Simulation summary

Formula & Symmetry & Case & measured & Functional & Remark & Result \\
\hline
Ti$_{2}$CuIn & I4/mmm, no. 139 & - & - & r2SCAN & - & net magnetization 0.00 μ_B/atom \\
K$_{2}$Pa(PO$_{4}$)$_{2}$ & P$\bar{3}$, no. 147 & - & - & r2SCAN & - & first-neighbor distance r(P–O) 1.51 Å; first-neighbor distance r(Pa–O) 2.28 Å; first-neighbor distance r(K–O) 2.61 Å \\
Bi$_{7}$O$_{5}$F$_{11}$ & C2, no. 5 & r²SCAN-relaxed geometry & band gap = 4.05 eV (UV-vis diffuse reflectance) & QSGW with the vertex & - & calculated E$_{gap}$ 6.84 eV \\
Ta$_{2}$PtAg$_{3}$ & R$\bar{3}$m, no. 166 & - & - & PBEsol & without LO-TO splitting & highest phonon wavenumber at q = 0 (without LO–TO splitting) 342 cm⁻¹ \\
SrGe$_{2}$P$_{2}$ & P4$_{2}$mc, no. 105 & - & - & r2SCAN & - & incompressibility 56 GPa \\
Mg$_{2}$Hf$_{2}$Rh$_{3}$ & R$\bar{3}$m, no. 166 & - & - & r2SCAN & - & calculated E$_{gap}$ 0.00 eV \\
ordered CdGa$_{1.5}$Al$_{0.5}$In & C2/m, no. 12 & - & - & HSE06 & - & lowest zone-center optical phonon frequency (negative if imaginary) 12.45 cm⁻¹ \\
ordered Hg$_{0.5}$Zn$_{0.5}$S & Pmc2$_{1}$, no. 26 & - & - & r2SCAN & - & density of states effective mass for electrons 0.12 m0; effective density of states in the conduction band at 300 K 1.1e+18 cm^-3; CB1–CB2 separation 1.15 eV; effective mass (holes) 0.70 m0; hole density-of-states effective mass 0.90 m0; 300 K effective density of valence-band states N$_{V}$ 2.1e+19 cm^-3 \\
Tl$_{2}$Au$_{2}$P$_{2}$Se$_{6}$ & C2/m, no. 12 & (100) face, outermost layer Se, subsurface Tl, from the bulk band edges & - & HSE06 & - & valence band maximum below the vacuum level 5.47 eV \\
Cu4Au5Al & P4/mmm & - & - & r2SCAN & - & 11 component of the elastic stiffness tensor in Voigt notation 154 GPa; 12 component of the elastic stiffness tensor in Voigt notation 154 GPa; 13 component of the elastic stiffness tensor in Voigt notation 150 GPa; 33 component of the elastic stiffness tensor in Voigt notation 182 GPa; 44 component of the elastic stiffness tensor in Voigt notation 62.5 GPa; 66 component of the elastic stiffness tensor in Voigt notation 72.6 GPa \\
Y3Cu3Sb4 & I-43d & C on Sb's site, in the growth that favours it most & - & r²SCAN with HSE06 band edges & - & formation energy (E$_{F}$ = E$_{g}$/2) 4.48 eV \\
Nd$_{4}$MnOSe$_{6}$ & P6$_{3}$mc, no. 186 & - & - & r2SCAN & - & O NQCC (absolute value) 0.640 MHz; maximum oxygen nuclear quadrupole resonance (NQR) frequency 0.192 MHz \\
Y$_{3}$NbO$_{7}$ & C222$_{1}$, no. 20 & hole-type charge carriers & - & HSE06+SOC & - & peak thermoelectric power factor per relaxation time at 300 K 6.2 ×10¹⁰ W/(m K² s); peak thermoelectric power factor per relaxation time at 600 K 17 ×10¹⁰ W/(m K² s); peak thermoelectric power factor per relaxation time at 900 K 22 ×10¹⁰ W/(m K² s) \\
RuPS & P2$_{1}$/c, no. 14 & - & - & r2SCAN & - & mean Bader charge on ruthenium atoms 0.43 e; mean Bader charge on phosphorus atoms 0.09 e; mean Bader charge on sulfur atoms -0.52 e \\
Ba2ZnTeO6 & Fm-3m & (100) surface, ending in O over 2 Ba, from the bulk band edges & - & r2SCAN & - & valence band maximum below the vacuum level 3.97 eV \\
PrAsO4 & I41/a & - & - & r2SCAN & - & enthalpy of formation -2.56 eV/atom \\
La$_{2}$RuGa$_{2}$ & C2/m, no. 12 & 99Ru Mössbauer spectrum & - & r2SCAN & - & isomer shift at Ru nuclei with respect to a metallic Ru absorber -0.36 mm/s; electric quadrupole interaction parameter eQV_zz for ruthenium 0.27 mm/s; electric field gradient V$_{zz}$ at Ru 3.50 ×10²¹ V/m²; η$_{Q}$(Ru) 0.19 \\
MgFeSn$_{2}$O$_{6}$ & P1, no. 1 & - & - & r²SCAN+U & - & first-neighbor distance r(Fe–O) 2.03 Å; first-neighbor distance r(Sn–O) 2.03 Å; first-neighbor distance r(Mg–O) 2.05 Å \\
Pd5Si2 & C2/c & - & - & r2SCAN & - & enthalpy of formation -0.60 eV/atom \\
monoclinic HgCdO$_{2}$(11$\bar{1}$)/tetragonal CuInSe$_{2}$(110) junction & - & - & - & r²SCAN+rVV10 & - & work per unit area to separate the interface into two free surfaces 0.688 J m-2; shortest distance across the interface 2.17 Å; interface dipole Δ -0.701 eV \\
KW$_{3}$Cl$_{9}$ & P$\bar{3}$1m, no. 162 & - & - & HSE06 & - & largest absolute integrated magnetization in any W atomic sphere 1.03 μ_B \\
příbramite (CuSbSe$_{2}$) & Pnma, no. 62 & Se$_{i}$ defect & - & r²SCAN+rVV10 with HSE06 band edges & - & (+/0) defect level above the top of the valence band 0.39 eV; (+/0) defect level below the bottom of the conduction band 0.82 eV; (0/2-) defect level above the top of the valence band 0.96 eV; (0/2-) defect level below the bottom of the conduction band 0.25 eV \\
V6AuAl & Pm-3 & - & - & r2SCAN & - & Al NQCC (absolute value) 1.20 MHz; maximum aluminum nuclear quadrupole resonance (NQR) frequency 0.360 MHz \\
RbTlCuCl$_{5}$ & C2/c, no. 15 & - & - & r²SCAN+rVV10 & - & effective mass m$_{n}$* for electrons 11° away from the c axis 1.4 m0; conduction-band effective mass normal to that direction 0.37 m0 \\